{"formula": "intermetallic BaPt₄In₄", "sg": "P4₂/nmc, no. 137", "xc": "r2SCAN meta-GGA", "optical reflectivity R at 450 nm [%]": 51, "optical reflectivity R at 550 nm [%]": 60, "optical reflectivity R at 633 nm [%]": 63, "optical reflectivity R at 650 nm [%]": 63}
{"formula": "magnesium chromium vanadium oxide (Mg₁₄CrVO₁₆)", "sg": "P4/mmm, no. 123", "xc": "r2SCAN+U", "electron effective mass along [001] [mₑ]": 0.87}
{"formula": "chromium boride (Cr₅B)", "sg": "I4/mmm, no. 139", "xc": "r2SCAN meta-GGA", "formation energy per atom [eV/atom]": 0.14}
{"formula": "Sn₂Ge₂S₃Se", "sg": "Cm, no. 8", "case": "ε_biax = -1% in the (001) plane", "xc": "r2SCAN meta-GGA", "remark": "doubtful: it relaxed to a cell whose proportions differ from the given one's by over 8%", "ΔE vs. the undeformed cell [meV/atom]": 0.722, "⟨σ_∥⟩ (tension positive) [GPa]": -0.487}
{"formula": "Bi₃AsS₆ (0 0 1)", "sg": "P2₁/m, no. 11", "case": "outermost layer S, subsurface Bi, from the bulk band edges", "xc": "r2SCAN+rVV10", "surface electron affinity (EA) [eV]": 4.80}
{"formula": "cementite (Fe₃C)", "sg": "Pnma, no. 62", "xc": "r2SCAN meta-GGA", "average Bader charge of Fe [e]": 0.44, "average Bader charge of C [e]": -1.33}
{"formula": "delafossite CuGaO₂", "xc": "HSE06 hybrid DFT", "calculated smallest valence-to-conduction band separation at the same k-point [eV]": 3.88, "experiment": "CuGaO2 (Pna21): band gap 1.47 eV (powder, diffuse reflectance absorption edge)"}
{"formula": "scandium tungsten carbide (Sc₂W₂C₃)", "sg": "C2/m, no. 12", "xc": "r2SCAN meta-GGA", "elastic modulus c46 [GPa]": -10.5}